Crystal	Space group	Case	Method	Remark	Highest phonon wavenumber at q = 0 (without LO–TO splitting) [1/cm]	expt.
IrCo2	Fd-3m	-	DFT-PBEsol	without LO-TO splitting	419	-
Ni5Al3	Cmmm	+2% biaxial strain in the (010) plane	EAM (force field)	without LO-TO splitting	391	-
Ga2Te5	I4/m	-2.4% biaxial strain parallel to (001)	DFT (r2SCAN)	without LO-TO splitting	238	-
LiTe2S	Cm	-	PET-MAD-S 1.6 (machine-learned potential)	without LO-TO splitting	383	-
Sr2GaNbO6	Fm-3m	-	PBE0	without LO-TO splitting	868	-
CO2	R-3m	at 1.5 GPa	MACE-MPA-0+D3(BJ) (machine-learned potential)	without LO-TO splitting	2338	CO2 (alpha-CO2 (cubic), Pa-3): highest zone-centre phonon = 2344 cm⁻¹ (film, 65 K, infrared transmission spectroscopy)
Nb4Se3S	P-6m2	at p = 5 GPa	DFT-PBEsol	without LO-TO splitting	389	-
Sr2BaCd	P4mm	-	hybrid DFT (HSE06)	without LO-TO splitting	97	-
InSeS	P2_1/c	-	r2SCAN+rVV10	without LO-TO splitting	345	-
MgB2Se4	I4/m	-	DFT-PBEsol	without LO-TO splitting	707	-
AgPO3	P2_1/c	-	DFT (r2SCAN)	without LO-TO splitting	1238	-
zinc-blende BeSe	-	+4.5% shear deformation between [001] and [110]	DFT-PBEsol	without LO-TO splitting	525	BeSe (F-43m): highest zone-centre phonon = 501 cm⁻¹ (film, Raman scattering)
Ta5W4Pt	P4/mmm	-	EAM (force field)	without LO-TO splitting	175	-
Ta5Pd	Cmmm	-	hybrid DFT (HSE06)	without LO-TO splitting	182	-
TmP5	P21/m	-	DFT (r2SCAN)	without LO-TO splitting	509	-
Mo2IrRh	P4/mmm	-	hybrid DFT (HSE06)	without LO-TO splitting	213	-
InAl3AsSb3	Cm	at 1 GPa	hybrid DFT (HSE06)	without LO-TO splitting	357	-
Zn2Cu	P4/nmm	-2.4% biaxial strain parallel to (001)	DFT (r2SCAN)	without LO-TO splitting	222	-
HgN2	C2/m	-	DFT-PBEsol	without LO-TO splitting	2375	-
Pt4Ag3	I4/mmm	-	PET-OMat-S (machine-learned potential)	without LO-TO splitting	173	-
MgBiO3	R-3	+1% biaxial strain in the (10-10) plane	hybrid DFT (HSE06)	without LO-TO splitting	610	-
MgCdSe2	Pc	-	r2SCAN+rVV10	without LO-TO splitting	318	-
SrC2	C2/m	-	vdW-DF3-opt1	without LO-TO splitting	1886	SrC2 (I4/mmm): highest zone-centre phonon = 1850 cm⁻¹ (powder)
FeNi2Ge	Fm-3m	-	DFT-PBEsol	without LO-TO splitting	226	-